Values from experiment

By experiment, one obtains for K2H5F7 (P21/c, Z = 4, diffraction) a volume of the conventional unit cell of 684.9 Å³.
Measurements on Cu3Sn (γ, cF16, Fm-3m, Z = 4) yield a volume of the conventional unit cell of 228.1 Å³.
Measurements on MnBi4S7 (C2/m, Z = 2, 293 K, diffraction) yield a volume of the conventional unit cell of 586.6 Å³.
Measurements on NdFe4P12 (filled skutterudite, Im-3, Z = 2) yield a volume of the conventional unit cell of 476 Å³.
Measurements on NbO2 (I41/a, 96 atoms per cell, diffraction) yield a volume of the conventional unit cell of 1124 Å³.
By experiment, one obtains for Tm4RhIn (F-43m, 96 atoms per cell, X-ray diffraction) a volume of the conventional unit cell of 2394 Å³.
By experiment, one obtains for TiFe2Sn (Fm-3m, 16 atoms per cell, powder, 295 K) a volume of the conventional unit cell of 222.9 Å³.
By experiment, one obtains for Rb2SiF6 (J1_1 (K2PtCl6 type), Fm-3m, Z = 4, diffraction) a volume of the conventional unit cell of 607.6 Å³.